Compound  Symmetry  System  Functional  Remark  Result  experimental value
chalcopyrite NaPN2  I-42d  electrons  HSE06+SOC  -  maximum S²σ/τ at 900 K for abs(S) ≥ 100 μV/K 21 ×10¹⁰ W/(m K² s)  -
alabandite (MnS)  -  at 300 K  r²SCAN  These force constants put the top of the spectrum at 303 cm⁻¹, where frozen waves give 320, so the fit is doubtful  percentage ratio of third-order to harmonic forces under classical thermal sampling 23; four-phonon scattering as a percentage of all scattering of heat-carrying phonons 27; percentage contribution of tunneling to thermal conductivity 3  -
NiPdZn10  Imm2  -  PET-OMat-S (machine-learned potential)  -  enthalpy of formation -0.17 eV per atom  -
MnAu4  #87  -  HISS  -  theoretical bandgap energy 0.00 eV  -
BiB2O4(OH)  #144  -  r²SCAN  -  ΔE_hull 5 meV atom⁻¹; cohesive energy of the solid 5.47 eV per atom; mass per unit volume 6.00 g/cm3; formation enthalpy with spin-orbit coupling -1.948 eV per atom  -
zircon ScVO4  -  Sc–V exchange defect, charge: 0  r²SCAN  ends as another defect, in which an exchanged atom lies far from the site that it was given  close anti-site pair energy 4.74 eV  -
Y3HfRu4  #166  -  r²SCAN  -  free-carrier plasma energy without interband screening 5.86 eV; smallest principal Drude plasma energy ħω_p 5.75 eV; lowest bulk plasmon energy 11.77 eV; percentage of solar radiation absorbed by an opaque slab 43 %; daylight transmission at 10 nm thickness 34 %; hyperbolic bandwidth 0.00 eV  -
Sc4Nb2Al3C3  #15  -  r²SCAN  -  Drude plasma energy ħΩ_p 2.79 eV; root mean square (RMS) electron velocity on the Fermi surface 3.11 ×10⁵ m/s; product of electrical resistivity ρ and carrier mean free path λ 20.9 ×10⁻¹⁶ Ω m²; minimum plasma energy ħω_p 1.51 eV; maximum Drude plasma frequency 3.36 eV; ρ × λ (best axis) 14.7 ×10⁻¹⁶ Ω m²  -
Sr2Zn6Sn3  P-62m  -  r²SCAN  -  enthalpy of formation -0.32 eV per atom  -
GaAl2N2Sb  #119  -  HSE  -  density of electronic states g(E) within roughly 0.2 eV on either side of the Fermi level 0.326 states/eV per atom  -
Ba(OH)2·H2O  #26  -  r2SCAN+rVV10  -  effective electron mass in the c direction 0.46 m_e; me* along b 0.53 m_e; electron effective mass along a 0.59 m_e  -
AgPN2  #122  -  r²SCAN  -  Frohlich constant for electrons 0.848; electron polaron binding energy 72 meV; polaron-renormalized electron effective mass 0.56 m_e; Fröhlich electron-phonon coupling parameter for holes 1.48; binding energy of the hole polaron 127 meV; polaronic hole mass 1.9 m_e  -
Ta3B2As  #194  -  r²SCAN  -  ε2^inter(0.5 eV) 56; ε2^inter(0.75 eV) 49; ε2^inter(1 eV) 39; ε2^inter(1.25 eV) 31; ε2^inter(1.5 eV) 23; ε2^inter(2 eV) 21  -
Ca2NiSn6  #38  -  r²SCAN  -  Vzz at the Ni nucleus -3.03 ×10²¹ V/m²; asymmetry parameter of the electric field gradient at Ni 0.20; absolute value of the nuclear quadrupole coupling constant of nickel 11.9 MHz; Ni NQR frequency ν_NQR (highest line) 5.97 MHz  -
SnTaSe4  #12  -  MS-PBEl  -  theoretical bandgap energy 0.00 eV  -
LuSF  P4/nmm  -  vdW-DF-cx  -  V/N 15.1 Å3/atom  LuSF (R-3m): volume = 18.72 Å³/atom (diffraction)
CaAgSbO4  #82  -  r²SCAN  -  Debye temperature from elastic wave velocities 120.8 K  -
BaYbSi4N7  #186  -  r²SCAN  -  valence band effective density of states Nv at 300 K 2.3e+20 per cm³; spacing between the uppermost valence band and the next one of like spin 0.18 eV; ΔE to VB top of opposite spin 0.03 eV  -
Pr(SO4)(OH)  P21/c  -  r²SCAN  -  absolute value of the nuclear quadrupole coupling constant of sulfur 2.73 MHz; S NQR frequency ν_NQR (highest line) 1.43 MHz  -
Ba3CeS7  #44  -  HSE  -  theoretical bandgap energy 2.07 eV  -
amorphous GePTeSe (atomic ratio Ge:P:Te:Se = 10:5:7:78)  -  -  r²SCAN  a learned potential made the glass  DC dielectric constant 10.404  -
Nd5Ni6In11  #65  -  r²SCAN  -  bulk modulus B 85 GPa  -
Pd4AuSn  #12  -  r²SCAN  -  theoretical band gap including spin-orbit coupling 0.00 eV  -
MgSbTe2I  #12  -  r²SCAN  -  V/N 33.6 Å3/atom  -
Ba3FeSbO7  I4mm  -  r2SCAN+U  -  rigidity modulus 56.4 GPa; tensile modulus 143 GPa; Poisson coefficient 0.27; mass per unit volume 6.43 g/cm3; modulus of hydrostatic compression 96.6 GPa; universal anisotropic index 0.64  -
Ho4HgS2  #63  -  r²SCAN  4f moments left out  net magnetic moment μ 0.00 Bohr magnetons per atom  -
galenobismutite (PbBi2S4)  -  -  r2SCAN+rVV10 shifted to the HSE06 gap  -  theoretical optical absorption onset relative to Eg 0.38 eV; direct absorption onset at α = 10 μm⁻¹ 2.28 eV; linear absorption coefficient (direct transitions, 589 nm) 3.2 per μm; ideal solar cell efficiency for a 0.5 μm thick absorber with direct absorption only 19.6 %  -
γ-CuBr  -  -  r²SCAN  -  V/N 22.5 Å3/atom  volume = 23.03 Å³/atom (diffraction)
NaPdH2  #123  -  r²SCAN  -  density of states at the Fermi energy 0.13 per eV per atom  -
CaAuAl  #157  Au_Ca^0, 27-atom cell  vdW-DF3-opt1  -  density of electronic states g(E) within roughly 0.4 eV on either side of the Fermi level 0.513 states/eV per atom  -
Sr3Zn4Si2  C2/m  -  GGA-PBEsol  -  density of electronic states g(E) within roughly 0.2 eV on either side of the Fermi level 0.453 states/eV per atom  -
BaAl2SnS6  #15  -  HSE  -  theoretical direct gap Eg^dir 1.57 eV; theoretical band gap including spin-orbit coupling 1.54 eV; theoretical min. direct gap (incl. SOC) 1.54 eV  -